Calculated properties

According to r²SCAN + SOC, AgVF<sub>6</sub> (space group No. 12) (remark: The undoped crystal's own electrons and holes change the coefficient by 10 μV/K or more up to 10¹⁹ per cm³ at 900 K, and the second set's often at heavier doping and lower temperature too. Those values hang on the gap, and on giving electrons and holes the same relaxation time. r2SCAN usually makes a gap too narrow. HSE06 gives these bands a gap of 2.10 eV) has a undoped conductivity over relaxation time (600 K) of 0.00069 ×10¹⁸ per Ω m s and a undoped conductivity over relaxation time (900 K) of 0.030 ×10¹⁸ per Ω m s.
According to r²SCAN+rVV10, a Bi(0001)/Ta<sub>2</sub>O<sub>5</sub>(110) stack (remark: this method failed a lab check: a work of adhesion's change between two substrates) has a work of separation of 0.42 J/m², a work of adhesion (at most twice the metal's surface energy) of 0.42 J/m² and a contact angle of 70 degrees.
According to DFT (r2SCAN), MgS (space group No. 136) has an elastic constant (C11) of 56.1 GPa, an elastic constant (C12) of 50.9 GPa, an elastic constant (C13) of 47.8 GPa, an elastic constant (C33) of 99.5 GPa, an elastic constant (C44) of 17.9 GPa and an elastic constant (C66) of 24.4 GPa.
At the r²SCAN+U level, CrZrO<sub>4</sub> (space group No. 13) shows a nearest neighbours (Cr–O) of 1.83 Å and a nearest neighbours (Zr–O) of 2.11 Å.
At the DFT (LDA) level, AgSb2Br12 (space group P-1) shows a density of states within about 0.4 eV of the Fermi level of 0.601 states/eV per atom.
At the DFT (r2SCAN) level, KLiNpF6 (space group P-31c) shows a distance to the next valence band of its spin of 0.00 eV.
According to r²SCAN+U+rVV10, Tl<sub>2</sub>AgCuCl<sub>6</sub> (space group No. 139) has a sizes of spin moments (with spin-orbit coupling, Cu) of 0.32 μB.
At the DFT (r2SCAN) level, Y3Rh7Zn2 (space group R-3m) shows an interband ε2 (0.5 eV) of 110, an interband ε2 (0.75 eV) of 68, an interband ε2 (1 eV) of 57, an interband ε2 (1.25 eV) of 54, an interband ε2 (1.5 eV) of 42 and an interband ε2 (2 eV) of 26.
At the DFT (r2SCAN) level, Zr<sub>3</sub>Sb (space group No. 82) shows a field gradient Vzz (Sb) of 5.54 ×10²¹ V/m², a field gradient's asymmetry (Sb) of 0.08, a quadrupole coupling size (Sb) of 72.7 MHz and a highest NQR line (Sb) of 21.8 MHz.
According to r²SCAN+rVV10, RbScPuBr<sub>6</sub> (space group No. 163) has an energy above hull of 33 meV/atom, a cohesive energy of 3.88 eV/atom, a density of 4.27 g/cm³ and a formation energy with spin-orbit coupling of -1.887 eV/atom.
According to revTPSS, zinc-blende BN (under +3.6% shear between [110] and [001]) has a median energy of the optical transitions of 12.37 eV, an energy relative to the unstrained cell of 10.76 meV/atom and a shear stress of 16.14 GPa.
According to DFT (r2SCAN), HfAuIn (space group I4/mmm) has a field gradient's asymmetry (Hf) of 0.00, a field gradient Vzz (In) of -16.0 ×10²¹ V/m² and a field gradient's asymmetry (In) of 0.00.
According to PBEsol+DMFT at 600 K with a fixed double counting, Mn3B2N (space group Cmmm) (double counting: fixed, bands: pbesol, kelvin: 600) has a magnetic ions' share of the states at the poorer edge of the gap by DMFT, taken as 0 if there is no gap or a wide band sets it of 0.00 %.
According to DFT (r2SCAN), K<sub>4</sub>CdCl<sub>6</sub> (space group No. 167) has a lattice constant a of 12.12 Å and a lattice constant c of 14.93 Å. As measured, it has a = 12.092, c = 14.809 Å (diffraction).
According to r²SCAN with HSE06 band edges, a H interstitial in orthorhombic perovskite YGaO<sub>3</sub> (under the most favorable growth conditions for the defect) has a formation energy with Fermi level at valence band top (charge +1) of -1.72 eV and a formation energy with Fermi level at valence band top (charge -1) of 7.71 eV.
According to DFT (r2SCAN), LaY<sub>14</sub>Zr (space group No. 123) has a density of 4.64 g/cm³.
At the DFT (r2SCAN) level, Y2AlB2 (space group Cmmm) shows a formation energy of -0.50 eV/atom.
According to DFT (r2SCAN), Nb<sub>2</sub>B<sub>3</sub>Sb (space group No. 65) has a net magnetic moment of 0.00 μB/atom.
According to DFT (LDA), Ca<sub>3</sub>Sn<sub>2</sub>PbSe<sub>6</sub> (space group No. 12) (remark: doubtful: it includes the strain energy of another functional's geometry) has a formation energy of -1.26 eV/atom.
According to DFT (r2SCAN), Sr<sub>2</sub>Au<sub>5</sub>Sn<sub>2</sub> (space group No. 12) has an elastic constant (C11) of 78.8 GPa, an elastic constant (C12) of 36.6 GPa, an elastic constant (C13) of 52.7 GPa, an elastic constant (C22) of 88.5 GPa, an elastic constant (C23) of 53.9 GPa and an elastic constant (C33) of 95.7 GPa.
At the r²SCAN + SOC level, Fe6Zn2Al (space group C2/m) shows a spin magnetisation of 1.56 T.
According to DFT (r2SCAN), Y<sub>3</sub>CuSnS<sub>7</sub> (space group No. 173) has a rms displacement at 298 K (Y, c) of 0.106 Å, a rms displacement at 298 K (Y, perpendicular to c) of 0.097 Å, a rms displacement at 298 K (Cu, c) of 0.171 Å, a rms displacement at 298 K (Cu, perpendicular to c) of 0.096 Å, a rms displacement at 298 K (Sn, c) of 0.079 Å and a rms displacement at 298 K (Sn, perpendicular to c) of 0.099 Å.
At the DFT-PBEsol level, a (010) slab of Pd<sub>6</sub>Cu<sub>5</sub>Ge (ca. 13 Å thick, in the ordered crystal's own setting) shows a density of states within about 0.2 eV of the Fermi level of 0.323 states/eV per atom.
At the DFT (r2SCAN) level, Zn<sub>2</sub>Ge<sub>5</sub>N<sub>8</sub> (space group No. 36) shows a formation energy of -0.18 eV/atom.